DFT results

P63/mmc InGaO3(0001) on R-3 ZnSnF6(01-12) was studied in r2SCAN+rVV10, where its interfacial work of separation equals 0.89 J m-2, its smallest cross-interface atomic separation equals 1.98 angstrom and its interfacial dipole equals -1.69 eV.

BaNbF6 in R-3m was studied in r2SCAN, where its electron effective mass m* equals 30.00 mₑ.

Ca substituting for Na in NaPO3 in P-1 (Wyckoff position 2i (0.42, 0.74, 0.7)) was studied in DD-RSH-CAM, where its (+/−) defect level above the top of the valence band equals 7.29 eV and its (+/−) defect level below the bottom of the conduction band equals 3.14 eV.

Within r2SCAN with HSE06 band edges, a vacant O site in Sr2Zn2O2SeS in P3m1 (1c site (2/3, 1/3, 0.94)) (remark: further charges may be stable) is found to have a PL FWHM (300 K, hole capture, initial charge 0) of 0.47 eV.

Within PBE0, Mg substituting for Al neighboring Mg substituting for Al in sapphire (Al2O3) is found to have a complex binding energy ((Mg_Al–Mg_Al)⁺ formed from Mg_Al⁰ + Mg_Al⁺, positive if bound) of 0.20 eV, a complex binding energy ((Mg_Al–Mg_Al)⁰ formed from Mg_Al⁰ + Mg_Al⁰, positive if bound) of 0.31 eV, a complex binding energy ((Mg_Al–Mg_Al)⁻ formed from Mg_Al⁻ + Mg_Al⁰, positive if bound) of 0.14 eV and a complex binding energy ((Mg_Al–Mg_Al)²⁻ formed from Mg_Al⁻ + Mg_Al⁻, positive if bound) of -0.48 eV.

Ta3NbC2As2 in P3m1 was studied in r2SCAN, where its As 4s orbital occupancy per atom equals 1.5, its arsenic 4s band centre (filled states only, Fermi level at zero) equals -12.31 eV, its As 4p orbital occupancy per atom equals 3.7 and its arsenic 4p band centre (filled states only, Fermi level at zero) equals -4.36 eV.

Within r2SCAN, Ca3C3Se in Cmmm is found to have a Se-site Vzz of -6.90 ×10²¹ V/m² and a Se quadrupolar asymmetry parameter ηQ of 0.15.

Within r2SCAN, BaSnSi3O9 in P-6c2 (temperature: 300 K) is found to have a phononic part of the thermal conductivity of 3.4 W m-1 K-1, a monoisotopic lattice thermal conductivity of 3.5 W m-1 K-1, a polycrystalline lattice thermal conductivity (100 nm grain size) of 2.4 W m-1 K-1, a lattice thermal diffusivity αL of 1.7 mm²/s, a CV per unit volume of 1.96 MJ/(m³ K) and a heat-capacity-weighted anharmonic phonon linewidth as a percentage of frequency of 1.7.

A (11-20) slab of Mn2IrN in P-6m2 (9.2-Å-thick slab) was studied in HSE06 (remark: doubtful: it includes the strain energy of another functional's geometry), where its surface energy per unit area equals -2.1 J m-2.

Within r2SCAN+U shifted to the HSE06 gap, Cs2UI4Br2 in P-1 is found to have a calculated absorption onset relative to the band gap of 0.29 eV, an energy at which direct absorption first reaches 10 per micrometre of 4.40 eV, an α_dir(589 nm) of 0.00 per μm and an ideal PCE at 0.5 μm absorber thickness (direct transitions only) of 6.5 %.

KBiTe2 in R-3m was studied in r2SCAN+rVV10, where its me* in the ab plane equals 0.13 mₑ and its effective electron mass in the c direction equals 1.4 mₑ.

In the lab, CuInSe2 (I-42d) shows a thermal conductivity of 0.086 W/(cm K) (273 K) and a thermal conductivity of 4.6 W/(m K) (300 K). Within r2SCAN, α-CuInSe2 is found to have a min. optical phonon freq. at Γ (imag. as negative) of 57.93 cm-1, a κl,avg (300 K) of 7.422 W m-1 K-1, a phonon thermal conductivity perpendicular to the c-axis at room temperature of 7.470 W m-1 K-1 and a mean κ_lat of the monoisotopic crystal at room temperature of 7.463 W m-1 K-1.

Within PET-OMat-S (machine-learned potential), V2Fe in P-3m1 (lattice parameters set to V2Ru values) is found to have a min. optical phonon freq. at Γ (imag. as negative) of 189.9 cm-1.

Within r2SCAN, Cs2CaH4 in I4/mmm is found to have a K0 of 16 GPa.

Sr3Mg7Ge4 in C2/m was studied in r2SCAN (remark: metallic, and in good metals electrons carry most of the heat), where its B/G equals 1.26, its speed of longitudinal sound waves equals 5.12 km s⁻¹, its vt equals 3.18 km s⁻¹, its vm equals 3.50 km s⁻¹, its θD equals 361 K and its theoretical minimum κL equals 0.76 W m-1 K-1.

Cs2CoTeO6 in C2/m was studied in r2SCAN+U, where its electron effective mass m* equals 8.20 mₑ.

Within r2SCAN, CaNb2Al4 in I4/mmm is found to have a Ca-site Vzz of 1.02 ×10²¹ V/m², a Ca quadrupolar asymmetry parameter ηQ of 0.00, a magnitude of the Ca quadrupole coupling constant of 1.00 MHz, a frequency of the uppermost Ca NQR line of 0.215 MHz, a Nb-site Vzz of -1.90 ×10²¹ V/m² and a Nb quadrupolar asymmetry parameter ηQ of 0.00.

Measurements on KCr(SO4)2 (P-3) find a saturation moment per atom of 0.25 μB (powder, 1.8 K, magnetisation against field). KCr(SO4)2 in P-3 was studied in r2SCAN+U, where its magnetic moment equals 0.2 Bohr magnetons per atom.

MnRh4Ga3 in Pmmm was studied in r2SCAN, where its Mn-site Vzz equals -1.61 ×10²¹ V/m², its Mn quadrupolar asymmetry parameter ηQ equals 0.67, its magnitude of the Mn quadrupole coupling constant equals 12.9 MHz and its frequency of the uppermost Mn NQR line equals 3.60 MHz.

Rb3TlF4 in Pm-3m was studied in r2SCAN, where its ρ_calc equals 5.04 g/cm3, its decomposition energy ΔEd (compound minus competing phases) equals 11 meV/atom and its cohesive energy equals 3.59 eV/atom.

Within r2SCAN, Ba3Ag in Immm is found to have a μ_0M_s of 0.032 T and a spin polarization at the Fermi level of 40 %.

Measurements on MgSiO3 (R-3) find a bulk modulus of 212 GPa (ilmenite, 300 K). akimotoite (MgSiO3) was studied in r2SCAN+D3, where its K0 equals 218 GPa.

Electron carriers in ordered InAs0.875P0.125 in F-43m was studied in HSE06 + SOC, where its thermoelectric power at 900 K and a carrier density of 1e+18 cm⁻³ equals -214 μV K⁻¹ and its thermoelectric power at 900 K and a carrier density of 1e+19 cm⁻³ equals -103 μV K⁻¹.

Within r2SCAN, KNa2ZnF6 in P21/c is found to have a K-site Vzz of -2.93 ×10²¹ V/m², a K quadrupolar asymmetry parameter ηQ of 0.62, a magnitude of the K quadrupole coupling constant of 4.28 MHz, a frequency of the uppermost K NQR line of 2.27 MHz, a Na-site Vzz of 0.87 ×10²¹ V/m² and a Na quadrupolar asymmetry parameter ηQ of 0.99.